First-principles data

| formula | symmetry | system | method | remark | result | measured |
|---|---|---|---|---|---|---|
| Ge0.3Sb0.08Te0.27Se0.35 glass | - | - | r²SCAN+rVV10 | a learned potential made the glass | material density 4.95 g/cm3 | - |
| trigonal SZn | P3m1, No. 156 | ε_biax = +2% in the (10-10) plane, all other strains zero | PBEsol | - | ΔE vs. the undeformed cell 8.453 meV/atom; average in-plane normal stress (+ tensile, − compressive) 3.375 GPa | - |
| CuZn2AlS4 | I-42m | temperature: 300, carriers: electrons, doping: 19 | r²SCAN | - | n-type power factor anisotropy at 300 K (AMSET, best-axis peak over worst-axis value at the same doping) 1.0; maximum figure of merit zT under electron doping at 300 K using an assumed lattice thermal conductivity 0.14; electron deformation potential 6.5 eV; AMSET input high-frequency relative permittivity 5.7; static dielectric constant εs (AMSET input) 8.3; effective polar phonon energy 42 meV | - |
| orthorhombic Ge2N2O | Cmc2_1, No. 36 | - | PET-OMat-S (machine-learned potential) | - | volume 14.3 Å^3/atom | volume 13.68 Å³/atom (diffraction) |
| tetragonal Bi4I2Ru | I4/m, No. 87 | - | r²SCAN shifted to the HSE06 gap with spin–orbit coupling | - | no(589 nm) 3.62; RI at 589 nm (along c) 4.02 | - |
| orthorhombic AuGa4PtY2 | Amm2, No. 38 | - | r²SCAN | - | volume-normalised absorption cross-section of a small spherical particle in water over 400–700 nm 13 μm²/μm³; volume-normalised absorption cross-section of a small spherical particle in water over 700–1350 nm 4.3 μm²/μm³ | - |
| trigonal BaO6Ta2 | P-31m, No. 162 | Mo_{Ta}, at the chemical potential limit most favorable to the defect | r²SCAN with HSE06 band edges | further charges may be stable | formation energy E_f of the defect with charge +1 for a Fermi level at the top of the valence band -2.34 eV; formation energy E_f of the defect with charge -1 for a Fermi level at the top of the valence band 5.10 eV; formation energy E_f of the defect with charge -2 for a Fermi level at the top of the valence band 9.87 eV | - |
| monoclinic Cd3Cl2O2 | P2_1/c, No. 14 | - | r²SCAN | - | elastic stiffness constant C46 -0.4 GPa | - |
| tetragonal AgSn4Te5 | I4/mmm, No. 139 | - | r²SCAN+rVV10 | - | (ρλ)_max (worst transport axis) 29.4 ×10⁻¹⁶ Ω m² | - |
| P63/mmc Ta4AlC3(0001) on P42/mnm SnO2(100) | - | - | r²SCAN+rVV10 | - | minimum distance across the interface d_min 2.02 Å; interfacial dipole -0.998 eV | - |
| Sr2InGa2 | C2/m | - | r²SCAN | - | imaginary part of the interband dielectric function at 3 eV 13; imaginary part of the interband dielectric function at 5 eV 4.3 | - |
| monoclinic C15H14FNO4 | Pc, No. 7 | - | r²SCAN+rVV10 | - | energy above the ground-state hull 246 meV/atom; cohesive energy of the solid 5.03 eV/atom; D_calc 1.54 g/cm3 | - |